Calculated properties

formula & symmetry & system & theory & remark & result & expt. \\
\hline
Cs$_{2}$NaAg$_{3}$F$_{12}$ & R$\bar{3}$ & - & r2SCAN meta-GGA & - & E$_{form}$ -1.92 eV atom⁻¹ & - \\
TaIrSi & F-43m & - & HSE06 hybrid DFT & - & theoretical direct gap E$_{g}$^dir 2.24 eV; theoretical density 12.95 g/cc; E$_{compound}$ − E$_{competing}$ phases 70 meV atom⁻¹ & - \\
Ba$_{3}$Ca$_{2}$Ge$_{2}$N$_{6}$ & C2/c & - & r2SCAN meta-GGA & - & α$_{e}$ 1.51; E$_{b}$ (electron polaron) 67 meV; e⁻ polaron eff. mass 0.51 m_e; dimensionless Fröhlich hole–phonon coupling constant 3.41; stabilisation energy of the hole polaron 156 meV; effective mass of the hole polaron 4.3 m_e & - \\
K3Ag2NiBr9 & P21/m & - & r²SCAN+U+rVV10 & - & E$_{form}$ -1.03 eV atom⁻¹ & - \\
ordered BeGe$_{0.5}$Si$_{0.5}$N$_{2}$ & Pmc2$_{1}$ & - & HSE06 hybrid DFT & - & E$_{form}$ -0.99 eV atom⁻¹ & - \\
VZn$_{3}$ & P6$_{3}$/mmc & - & HSE06 hybrid DFT & - & magnetization M 0.36 μB per atom & - \\
beta-K2SO4-type thallium selenate & - & - & vdW-DF3-opt2 & - & lattice parameter along the a axis 7.929 Å; b-axis length 6.021 Å; c 10.926 Å & a = 7.927, b = 6.086, c = 10.934 Å (291 K, diffraction, on the paper's own axes) \\
Zr$_{2}$Ag & Immm & - & MS-PBEl & - & DOS near E$_{F}$ (about ±0.4 eV) 0.704 states/eV per atom & - \\
C$_{11}$H$_{12}$Cl$_{2}$ & P$\bar{1}$ & - & r²SCAN+rVV10 & - & C$_{44}$ 6.5 GPa; C$_{55}$ 4.7 GPa; C$_{66}$ 7.0 GPa; C$_{14}$ -1.0 GPa; C$_{15}$ 0.9 GPa; C$_{16}$ -1.8 GPa & - \\
Ruddlesden–Popper Ba$_{3}$Sn$_{2}$O$_{7}$ & - & N atom occupying an O lattice site, 8g site at (0, 0.5, 0.1), under growth conditions most favorable to the defect & r²SCAN with HSE06 band edges & - & ΔH$_{f}$ (E$_{F}$ = E$_{VBM}$ + E$_{g}$/2) 2.90 eV & - \\
Mo$_{2}$WN$_{6}$ & C222 & - & BEEF-vdW & doubtful & m$_{h}$* (harmonic average over directions) 0.767 m_e & - \\
TiFe & Pm-3m & - & HSE06+SOC & - & intrinsic Seebeck coefficient at 300 K with DOS scattering 2 μV K⁻¹; intrinsic Seebeck coefficient at 600 K with DOS scattering 5 μV K⁻¹; intrinsic Seebeck coefficient at 900 K with DOS scattering 11 μV K⁻¹ & - \\
La$_{2}$AlGe & Amm2 & - & r2SCAN meta-GGA & - & theoretical density 5.55 g/cc; E$_{compound}$ − E$_{competing}$ phases 33 meV atom⁻¹; crystal binding energy relative to isolated atoms 4.58 eV atom⁻¹; density of states at the Fermi level 0.57 per eV per atom & - \\
LiMgSbO4 & Imma & - & r²SCAN shifted to the HSE06 gap & - & absorption threshold for vertical transitions at α = 1 μm⁻¹ 4.67 eV; theoretical offset of the absorption onset above the band gap 0.23 eV; absorption threshold for vertical transitions at α = 10 μm⁻¹ 5.64 eV; 589 nm absorption coefficient due to k-conserving transitions 0.00 per μm; ideal solar conversion efficiency of a 0.5 micron thick PV cell without phonon-assisted absorption 0.0 % & - \\
Cu$_{2}$ZnSiS$_{4}$ (copper zinc silicon sulfide) & Pmn2$_{1}$ & S monovacancy, Wyck. 4b, frac. coords. 0.24 0.83 0.87 & r²SCAN with HSE06 band edges & further charges may be stable & zero-phonon line for hole capture in charge state -1 1.54 eV; relaxation energy E$_{rel}$ (hole capture, initial charge -1) 0.33 eV; luminescence band maximum for radiative capture of a hole by the defect with charge -1 1.22 eV; emission FWHM at 300 K for hole capture in charge state -1 0.32 eV & - \\
La5YS6 & C2/m & - & r2SCAN meta-GGA & - & elastic shear modulus 42.2 GPa; elastic modulus (E) 109 GPa; Poisson's ratio σ 0.29; theoretical density 5.45 g/cc; B 86.3 GPa; universal elastic anisotropy index 2.3 & - \\
Y1.25Gd0.75O3 & Ia-3 & random alloy & HSE06 hybrid DFT & - & theoretical bandgap energy 5.40 eV & - \\
In$_{2}$BiAs & I$\bar{4}$2d & - & r²SCAN+rVV10 & - & λ$_{dip}$ (reflectance) 390 nm; R at the reflectance dip 36 % & - \\
ScSn$_{2}$ & Cmmm & - & r2SCAN meta-GGA & - & theoretical E$_{g}$^SOC 0.00 eV & - \\
Ag$_{2}$InSnSb$_{2}$ & Cm & - & optB88-vdW & doubtful: the k-mesh, or the interpolation on it, may be too coarse & DOS near E$_{F}$ (about ±0.4 eV) 0.407 states/eV per atom & - \\
Rb8I4Br3Cl & R-3m & - & r²SCAN+rVV10 shifted to the HSE06 gap & - & ordinary refractive index at 589 nm 1.68; refractive index n in the crystallographic c direction at λ = 589 nm 1.69 & - \\
FeInF$_{6}$ & P$\bar{3}$1c & 600 K & r²SCAN+U & - & percentage ratio of third-order to harmonic forces under classical thermal sampling 29; percentage contribution of four-phonon processes to the scattering of heat-carrying phonons 22; percentage of lattice thermal conductivity from wave-like tunnelling 25 & - \\
Sn$_{3}$(PO$_{4}$)F$_{3}$ & R3 & - & r2SCAN meta-GGA & - & zz component of the Sn electric-field-gradient tensor in its principal axis system -25.2 ×10²¹ V/m²; quadrupole asymmetry parameter for tin 0.33; zz component of the P electric-field-gradient tensor in its principal axis system 0.146 ×10²¹ V/m²; quadrupole asymmetry parameter for phosphorus 0.00; zz component of the F electric-field-gradient tensor in its principal axis system 10.6 ×10²¹ V/m²; quadrupole asymmetry parameter for fluorine 0.22 & - \\
La$_{4}$AgAl & P2$_{1}$/m & - & r2SCAN meta-GGA & - & C$_{55}$ 7.4 GPa; C$_{66}$ 19.0 GPa; C$_{15}$ 9.1 GPa; C$_{35}$ -4.8 GPa & - \\
Ga$_{2}$SiTe & I$\bar{4}$2d & - & PBEsol, with the gap widened to HSE06's & - & ε$_{∞}$ (scissor-corrected to the HSE06 gap) 12.1; static permittivity ε$_{s}$ (HSE06-corrected band gap) 14.6 & - \\
davidlloydite (Zn$_{3}$(AsO$_{4}$)$_{2}$·4H$_{2}$O) & - & holes & r²SCAN+SOC & The holes are so heavy that they may hop rather than move in bands, which the calculation assumes & Seebeck coefficient α for a doping density of 1e+18/cm³ at 900 K 854 μV K⁻¹; Seebeck coefficient α for a doping density of 1e+19/cm³ at 900 K 656 μV K⁻¹; Seebeck coefficient α for a doping density of 1e+20/cm³ at 900 K 458 μV K⁻¹; Seebeck coefficient α for a doping density of 1e+21/cm³ at 900 K 260 μV K⁻¹ & - \\
Zr$_{2}$PdCu$_{2}$ & P4/mbm & - & r2SCAN meta-GGA & - & λ$_{dip}$ (reflectance) 520 nm; R at the reflectance dip 41 % & - \\
Ba2PdPt2 & Immm & - & r2SCAN meta-GGA & - & reflectivity at 450 nm 42 %; reflectivity at 550 nm 43 %; reflectivity at 633 nm 42 %; reflectivity at 650 nm 43 % & - \\
Sc3Rh4Sn & R-3m & - & r2SCAN meta-GGA & - & λ$_{dip}$ (reflectance) 420 nm; R at the reflectance dip 33 % & - \\
amorphous Se$_{49}$Ge$_{37}$Te$_{14}$ & - & - & r²SCAN+rVV10 & a learned potential made the glass & high-frequency relative permittivity (ε$_{∞}$) 8.62; zero-frequency dielectric constant 13.5 & - \\
Zn4SeS3 & P-43m & holes & PBEsol on HSE06 bands+SOC & - & maximum phonon energy 41 meV & - \\
ordered Ba$_{0.5}$Sr$_{0.5}$TiO$_{3}$ & P4/mmm & - & r2SCAN meta-GGA & - & mean atomic volume 12.3 Å^3/atom & - \\